DFT results

Within HSE06+D3, AgPbI3 [Cmc2_1] is found to have an average volume per atom of 37.7 Å³/atom.
Within LDA, Al2Se5 [I4/m] is found to have an average volume per atom of 22.8 Å³/atom.
CsAgOsBr6 [P312] was studied in r2SCAN+rVV10, where its average volume per atom equals 36.7 Å³/atom.
Within r²SCAN, Ta8Ni7B6 [P-6] is found to have an average volume per atom of 12.2 Å³/atom.
SrZnO2 [P4/mmm] was studied in WC, where its average volume per atom equals 13.6 Å³/atom. In the lab, SrZnO2 (Pnma) shows a volume of 13.90 Å³/atom (diffraction).
Pd7Li [Fm-3m] was studied in GFN1-xTB (tight binding), where its average volume per atom equals 15.3 Å³/atom.
Pb3CdSe4 [I4/mmm] (at 4 GPa) was studied in PBEsol, where its average volume per atom equals 25.2 Å³/atom.
Ag2Au4Zn3 [C2/m] was studied in r²SCAN, where its average volume per atom equals 16.3 Å³/atom.